Computed values

LiLaTi₂O₆ [C2/m, monoclinic] by HSE06 -> computed bandgap energy 4.5 eV
(H₃O)UO₂(PO₄) [Pc, monoclinic] by r2SCAN+rVV10 -> formation energy -2.2 eV per atom
K2Fe2O(AsO4)2 [Pnma] by r2SCAN+U -> maximum on-site magnetic moment 3.95 μB, Js 0.00 T, energy change from FM to the most stable non-FM ordering -44 meV per magnetic atom
TiWVC [P63mc] by PET-OMat-S (machine-learned potential) -> volume per atom 13 Å³/atom
Sr₂MgUO₆ [C2/m, monoclinic] by r2SCAN -> net magnetic moment μ 0.0 μB/atom
calcite-type aluminum orthoborate by r2SCAN -> density ρ 3.60 g/cc, energy above the lowest-energy combination of other phases 1 meV atom⁻¹, E_coh 6.62 eV per atom
CsFeO2 [Ima2] by r2SCAN -> maximum on-site magnetic moment 3.48 μB, Js 0.00 T, energy change from FM to the most stable non-FM ordering -492 meV per magnetic atom [expt.: CsFeO2 (Pbca): ordered moment 3.9 μB (for Fe, neutron powder diffraction)]
YN₆ [P6₃/m, hexagonal] by r2SCAN -> net magnetic moment μ 0.0 μB/atom
Sb2O3 [Pnma] by r2SCAN -> CBM effective mass 0.97 mₑ
L12 YIn₃ by r2SCAN -> lowest principal value of ρe-ph at 300 K from the r2SCAN functional 13.26 μΩ cm
Mn3NiH [P-4m2] by r2SCAN -> net magnetic moment μ 0.0 μB/atom
NaNSiO [R3m] by LAK -> formation energy -0.7 eV per atom
B2 CoAl [Pm-3m], +1.5% uniaxial strain along [001] by PET-MAD-S 1.6 (machine-learned potential) -> min. optical phonon freq. at Γ (imag. as negative) 348.1 cm-1
Sr₃CaO₄ [Pm-3m, cubic] by PBE+D3 (remark: doubtful: it includes the strain energy of another functional's geometry) -> ΔH_mix relative to SrO (Fm-3m) and CaO (Fm-3m) 35.18 meV atom⁻¹
Ni₄Sb [I4/m, tetragonal] by r2SCAN -> density ρ 9.78 g/cc, energy above the lowest-energy combination of other phases 52 meV atom⁻¹, E_coh 4.28 eV per atom, Fermi-level density of states 0.79 per eV per atom
MgZnGa [P6₃mc, hexagonal], wavelength: 300, thickness: 10 by PBEsol, from the optical spectrum -> ħω_p (Drude) 8.06 eV
ScAlN₂ [P4/nmm, tetragonal], +0.8% biaxial strain in the (001) plane by PBEsol -> polycrystalline transverse sound velocity 6.334 km s⁻¹, Debye temperature from elastic constants 965.8 K
ScAlP₂ [P3m1, trigonal] by PBEsol (remark: without LO-TO splitting) -> highest-frequency Γ mode without LO–TO splitting 387 cm-1
rubidium molybdate (Rb₂MoO₄) [C2/m, monoclinic] by PBE -> volume per atom 21 Å³/atom [expt.: volume 20.24 Å³/atom (diffraction)]
RbCu₂TaS₄ [Pma2, orthorhombic] by r2SCAN with independent particles and HSE06's gap, at long wavelengths -> Δn(ω→0) in the IPA 0.217, independent-particle refractive index in the long-wavelength limit 2.17
Ba₂CdBr₆ [P-62m, hexagonal] by r2SCAN+rVV10 -> net magnetic moment μ 0.0 μB/atom
NaReN₂ [P6₃/mmc, hexagonal] by r2SCAN -> incompressibility 198 GPa
CdAsO₂F [P4/nmm, tetragonal] by r2SCAN -> incompressibility 54 GPa
TmMgPb [I4/mmm, tetragonal] by r2SCAN (remark: 4f moments left out) -> net magnetic moment μ 0.0 μB/atom
Mg2TiSnO6 [R3] by PBEsol -> CBM effective mass 0.79 mₑ
Rb₃AgAu₂Bi₂ [C2/m, monoclinic] by r2SCAN+rVV10 -> shear elastic modulus 10 GPa, E-modulus 25 GPa
MgZn₂S₂Se [I-4m2, tetragonal] by GLLB-SC -> directional harmonic mean hole mass ⟨1/mh*⟩⁻¹ 0.504 mₑ
Y₂Sc₃AlN₆ [C2/m, monoclinic] by PBE -> polycrystalline shear modulus in the Voigt-Reuss-Hill approximation 120.6 GPa, modulus of elasticity (Hill average) 296.6 GPa
LuFeSi [Pnma, orthorhombic] by PBEsol -> density ρ 9.40 g/cc, Fermi-level density of states 1.10 per eV per atom
Li₂PtF [R-3m, rhombohedral] by PBEsol -> square-wire resistivity ρ (w = 8 nm, T = 300 K) 10.7 μΩ cm
Sr₂PbCu₂O₅ [Cm, monoclinic] by r2SCAN -> maximum on-site magnetic moment 0.47 μB, Js 0.00 T, energy change from FM to the most stable non-FM ordering -71 meV per magnetic atom
AlGaP₂ [P-4m2, tetragonal] by mBJ -> directional harmonic mean hole mass ⟨1/mh*⟩⁻¹ 0.353 mₑ